{"formula": "AgO3TeTl", "sg": "Iba2", "xc": "r2SCAN, static, by perturbation theory", "max. static d_eff (all polarizations parallel) [pm/V]": 8.46, "powder-averaged static SHG coefficient [pm/V]": 5.32}
{"formula": "HgPt2Te2", "sg": "R-3m", "xc": "r2SCAN+rVV10", "E_f [eV per atom]": -0.20}
{"formula": "GeSi", "sg": "P-3m1", "case": "+1% isotropic strain within the (0001) plane", "xc": "r2SCAN", "cell volume per atom [A^3/atom]": 21.7}
{"formula": "Eu4O10Ti3", "sg": "I4/mmm", "xc": "PBE", "largest site-resolved magnetic moment [μB]": 6.66, "μ0M [T]": 1.50, "absolute DOS spin polarization at EF [%]": 77, "energy of the lowest non-ferromagnetic order relative to the ferromagnetic state [meV per magnetic atom]": 1}
{"formula": "Br4Ge", "sg": "I-43m", "xc": "rev-vdW-DF2", "density [g/cm3]": 3.26}
{"formula": "RbCuPdSe5", "sg": "P21/m", "xc": "r2SCAN+rVV10", "E_f [eV per atom]": -0.50}
{"formula": "tetragonal double perovskite Ba2O6TaY", "xc": "r2SCAN, of the electrons alone, at long wavelengths", "refr. index": 2.065, "birefringence": 0.009}
{"formula": "LaCu2", "sg": "P6/mmm", "case": "+1.6% uniaxial strain along [0001]", "xc": "r2SCAN", "bulk resistivity × MFP, basal plane [10⁻¹⁶ Ω m²]": 10.01, "ρλ along the c-axis [10⁻¹⁶ Ω m²]": 15.81, "ΔE vs. the undeformed cell [meV/atom]": 0.709, "axial stress under uniaxial loading (tensile positive) [GPa]": 0.789}
{"formula": "BOF", "sg": "I-4", "xc": "r2SCAN0", "cell volume per atom [A^3/atom]": 14.7}
{"formula": "Cu2BeI4", "sg": "I-42m", "xc": "r2SCAN, of the electrons alone", "birefringence": 0.001, "refr. index": 2.219}
{"formula": "Au3CaP2", "sg": "R-3m", "xc": "r2SCAN+rVV10", "density [g/cm3]": 8.96, "cohesive energy [eV per atom]": 3.94, "total density of states (TDOS) at EF [per eV per atom]": 0.182}
{"formula": "AlB2N2P", "sg": "I-4m2", "case": "-1.2% uniaxial strain along [100]", "xc": "PET-MAD-S 1.6 (machine-learned potential)", "average κL at 300 K [W/(m·K)]": 58.21, "in-plane (⊥ c) lattice thermal conductivity at 300 K [W/(m·K)]": 65.09, "κL,c(300 K) [W/(m·K)]": 44.45, "average κL at 300 K (isotopically pure) [W/(m·K)]": 59.99}
{"formula": "cubic O3Re", "case": "5 GPa", "xc": "MACE-MPA-0 (machine-learned potential)", "lowest optical-branch frequency at the BZ center (negative for an imaginary mode) [cm-1]": 238.9}
{"formula": "CsO3Pa", "sg": "Fd-3m", "xc": "HSE06", "theoretical min. direct gap [eV]": 4.22}
{"formula": "Mg2NiPtSb2", "sg": "P-4m2", "xc": "r2SCAN+rVV10", "E_f [eV per atom]": -0.60}
{"formula": "CaFe2Si2", "sg": "I4/mmm", "xc": "PBEsol", "cell volume per atom [A^3/atom]": 14.8}
{"formula": "Cr2F5", "sg": "C2/c", "xc": "r2SCAN+U", "theoretical min. direct gap [eV]": 1.22}
{"formula": "F6FeLi3", "sg": "R3", "xc": "r2SCANh", "E_f [eV per atom]": -3.04}
{"formula": "wurtzite InN", "case": "+3.6% uniaxial strain parallel to [11-20]", "xc": "GFN1-xTB (tight binding)", "cell volume per atom [A^3/atom]": 17.7, "experimental value": "unstrained InN (P63mc): volume 15.39 Å³/atom (diffraction)"}
{"formula": "BeLiN", "sg": "P21/c", "xc": "r2SCAN, of the electrons alone, at long wavelengths", "refr. index": 2.028, "birefringence": 0.148}
{"formula": "Bi2STe2", "case": "sheet", "xc": "PBEsol", "remark": "doubtful", "hole effective mass (harmonic mean over directions) [m_0]": 0.566}
{"formula": "GaSe, doped with 10^18.35 cm⁻³ P, grown at 900 °C with anion share 1", "xc": "r2SCAN", "log₁₀ of the free-hole density nh in cm⁻³": 17.21, "base-10 logarithm of the compensating charge per cubic centimeter": 14.53, "log₁₀ of the solubility C_sol in cm⁻³": 18.24, "solute supersaturation Δμ [eV]": 0.0416}
{"formula": "CuFe2S4Tl", "sg": "Cm", "xc": "r2SCAN", "maximum altermagnetic spin splitting [eV]": 0.44, "mean altermagnetic spin-splitting energy ⟨ΔE⟩ [eV]": 0.085, "altermagnetic (AM) stabilisation energy ΔE = min(E_non-AM) − min(EAM) [meV per magnetic atom]": 0.0}
{"formula": "2H-AlN", "case": "+3% isotropic strain within the (0001) plane", "xc": "GW (G0W0@PBE)", "theoretical direct band gap [eV]": 5.134, "experimental value": "unstrained AlN (P63mc): band gap 6.23 eV (300 K)"}
{"formula": "CdN6", "sg": "R-3m", "xc": "r2SCAN", "E_f [eV per atom]": 0.59, "experimental value": "CdN6 (Pbca): formation enthalpy 107.8 kcal/mol (298 K)"}
{"formula": "AlTe", "sg": "P63/mmc", "xc": "r2SCAN", "DOS effective mass of electrons mde [m_0]": 0.75, "effective electron mass mn* in the direction of lowest mass [m_0]": 0.42, "electron effective mass in the heaviest direction [m_0]": 0.52, "energy of the next band above the CBM at the same k-point, relative to the CBM [eV]": 0.54, "hole DOS mass [m_0]": 0.63, "hole effective mass in the lightest direction [m_0]": 0.16}
{"formula": "Li3(CN2)(N3)", "sg": "Cm", "xc": "r2SCAN", "density [g/cm3]": 1.49, "cohesive energy [eV per atom]": 4.49}
{"formula": "HfNiS2", "sg": "P3m1", "xc": "r2SCAN+rVV10", "E_f [eV per atom]": -1.34}
{"formula": "Cd3O4Rb2", "sg": "C2/c", "case": "temperature: 300, mass of: Rb, mass: 43.0", "xc": "Boltzmann equation in r2SCAN, with Rb's mass set to 43", "directionally averaged κL at 300 K from the r2SCAN phonon BTE with one element's mass altered [W/(m·K)]": 1.05, "phonon thermal conductivity κph in the highest-κ direction at 300 K, from the Boltzmann equation with r2SCAN and a modified mass for one element [W/(m·K)]": 1.41, "r2SCAN BTE phonon thermal conductivity κph in the direction of poorest heat conduction at 300 K, with one element assigned a different mass [W/(m·K)]": 0.83, "ratio of maximum to minimum directional lattice thermal conductivity at 300 K from the Boltzmann transport equation with r2SCAN and an altered atomic mass for one element": 1.70, "isotopically pure average lattice thermal conductivity at 300 K (r2SCAN, BTE, one element's mass changed) [W/(m·K)]": 1.05, "average frequency-normalised phonon broadening at 300 K from Boltzmann transport in r2SCAN with a modified mass for one element [%]": 5.8}
{"formula": "InRu2W", "sg": "Fm-3m", "xc": "PET-MAD-S 1.6 (machine-learned potential)", "remark": "doubtful: the cell is unstable against strain in DFT", "VRH shear modulus G [GPa]": 52.24, "modulus of elasticity (Hill average) [GPa]": 145.6, "elastic modulus C11 [GPa]": 256.4, "elastic modulus C12 [GPa]": 214.7, "elastic modulus C44 [GPa]": 94.88, "Poisson's ratio νH in the Hill approximation": 0.394}
{"formula": "β-HgS", "sg": "F-43m", "xc": "PBE", "VRH shear modulus G [GPa]": 15.74, "modulus of elasticity (Hill average) [GPa]": 42.75, "elastic modulus C11 [GPa]": 61.31, "elastic modulus C12 [GPa]": 44.81, "elastic modulus C44 [GPa]": 24.21, "Poisson's ratio νH in the Hill approximation": 0.358, "experimental value": "C11 81.3 GPa (β, 300 K), C12 62.2 GPa (β, 300 K), C44 26.4 GPa (β, 300 K)"}
{"formula": "PdRu3", "sg": "P63/mmc", "xc": "r2SCAN", "density [g/cm3]": 12.27, "E_hull (compound itself excluded from the hull) [meV/atom]": 67, "cohesive energy [eV per atom]": 5.68, "total density of states (TDOS) at EF [per eV per atom]": 0.73}